formula & symmetry & case & method & remark & result & experiment \\
\hline
orthorhombic Ga₄AuPtSc₂ & Amm2, orthorhombic & - & DFT (r2SCAN) & - & plasma energy 3.55 eV; r.m.s. Fermi speed 5.89 ×10⁵ m/s; ρλ 24.6 ×10⁻¹⁶ Ω m²; lowest Drude plasma frequency 2.53 eV; largest intraband plasma frequency 4.18 eV; ρ × λ (best axis) 17.7 ×10⁻¹⁶ Ω m² & - \\
cubic BiAuLaNa & F4̄3m, cubic & - & DFT (r2SCAN) & - & lattice parameter a 7.625 angstrom; ρ 8.508 g/cc; mean nearest-neighbor separation 3.302 angstrom & - \\
tetragonal Ta₂AlO₆(001) surface & P4₂/mnm, tetragonal & a half layer of AlO₂ termination above TaO₂ & DFT (r2SCAN) & - & outward relaxation of surface Al atoms relative to the slab center -0.35 angstrom; outward relaxation of surface O atoms relative to the slab center 0.00 angstrom & - \\
trigonal ZnS(101̄0) surface & P3m1, trigonal & Zn₃S₃ termination above Zn₃S₃, from the bulk band edges & DFT (r2SCAN) & - & conduction band minimum below the vacuum level 3.8 eV & ZnS (phase not stated): surface electron affinity 3.9 eV (300 K) \\
Zn2Te3O8 & C2/c & - & PBE0 & - & electronic contribution to the dielectric constant 3.70 & - \\
cubic CrTi₆Te & Pm3̄, cubic & double counting: fixed, bands: pbesol, kelvin: 600 & PBEsol+DMFT at 600 K with a fixed double counting, paramagnetic & - & band gap of the paramagnetic state from DMFT 0.0 eV; DMFT mass enhancement 1/Z 1.71; electronic specific heat coefficient γ per formula unit from dynamical mean-field theory 64.5 mJ/(mol K²); long-time μ_loc (DMFT) 1.94 μ_B; DMFT instantaneous local magnetic moment 2.84 μ_B & - \\
alpha-AgGaO2 & R-3m & - & hybrid DFT (HSE06) & - & lattice parameter a 2.997 angstrom; lattice constant c 18.561 angstrom & a = 2.989, c = 18.534 Å (3-layer polytype, powder) \\
monoclinic Sc₂Se₂S & C2/m, monoclinic & point defect Seᵢ & hybrid DFT (HSE06) & - & ε(+/2+) − Ev 0.10 eV; Ec − ε(+/2+) 1.43 eV; ε(0/+) − Ev 0.11 eV; Ec − ε(0/+) 1.42 eV & - \\
monoclinic Sn₃S₄Se₂ & Cm, monoclinic & - & DFT (LDA) & doubtful & me* 0.30 m₀ & - \\
orthorhombic RuCo₂Sc₆ & Immm, orthorhombic & - & DFT (r2SCAN) & - & DOS at the Fermi level 0.57 per eV per atom & - \\
monoclinic PuLiCsCl₄ & P2₁/m, monoclinic & - & r2SCAN+rVV10 & - & b-axis electron effective mass 10 m₀ & - \\
cubic BN & F4̄3m, cubic & (C_B–Be_B) defect complex & DFT (r2SCAN) & - & ε(2−/0) − Ev 5.03 eV & - \\
La4NiAu3 & Pmm2 & - & DFT (r2SCAN) & - & DOS at the Fermi level 0.82 per eV per atom & - \\
tetragonal AlPt₆Rh & P4/mmm, tetragonal & - & DFT (r2SCAN) & - & ⟨ε2^inter⟩ (800–2500 nm) 57 & - \\
leucophane (BeCaNaSi₂O₆F) & - & - & DFT (r2SCAN) & - & conduction-band density-of-states effective mass 0.50 m₀; Nc at 300 K 9e+18 cm^-3; energy distance from the lowest conduction band to the next 1.31 eV; effective mass of holes 9.2 m₀; hole density-of-states effective mass 15 m₀; effective density of states for holes at T = 300 K 1.5e+21 cm^-3 & - \\
sinoite (Si₂ON₂) & - & - & r2SCAN+D3 & - & ΔEf -1.9 eV atom⁻¹ & formation enthalpy -887.5 kJ/mol, or -1.84 eV/atom (sinoite, 298.15 K) \\
tetragonal PuNaF₄ & P4/mmm, tetragonal & - & hybrid DFT (HSE06) & - & calculated minimum direct band gap 3.62 eV & - \\
tetragonal Al₂BaTe₄ & I422, tetragonal & - & r2SCAN and r2SCAN+rVV10 & - & highest polar LO phonon frequency 331 cm-1 & - \\
I4₁/amd Sn(101)/Pnma TaVO₅(010) junction & - & - & r2SCAN+rVV10 & this method failed a lab check: work of separation & ideal work of separation 0.60 J m-2 & - \\
4H-Au & P6₃/mmc, hexagonal & - & DFT (r2SCAN) & - & ΔEf 0.0 eV atom⁻¹ & - \\
rhombohedral ScCd₃Cs₂F₁₂ & R3̄m, rhombohedral & - & DFT (r2SCAN) & - & Vzz at the Sc nucleus 1.24 ×10²¹ V/m²; asymmetry parameter of the electric field gradient at Sc 0.00; absolute value of the nuclear quadrupole coupling constant of scandium 6.58 MHz; highest-frequency Sc NQR line 1.41 MHz & - \\
Sc3RuGa2Al3 & P-62m & - & DFT-PBEsol & - & second-order elastic constant C33 181.8 GPa; second-order elastic constant C44 87.33 GPa; Poisson's ratio (Hill) 0.235; polycrystalline longitudinal sound velocity 6.357 km s⁻¹; polycrystalline transverse sound velocity 3.742 km s⁻¹; Debye temperature from elastic wave velocities 477.6 K & - \\
Im3̄m Cr(111)/P3̄m1 CaCd₂Sb₂(0001) junction & - & - & r2SCAN+rVV10 & - & d_min (film–substrate) 2.64 angstrom; dipole potential step across the interface -0.06 eV & - \\
SrZr(PO4)2 & P-1 & - & DFT (r2SCAN) & - & electron mass in a direction 2° away from the perpendicular to the b–c plane 2.8 m₀; conduction-band effective mass at 5° to the b direction 23 m₀; electron effective mass at 6° from c* 46 m₀ & - \\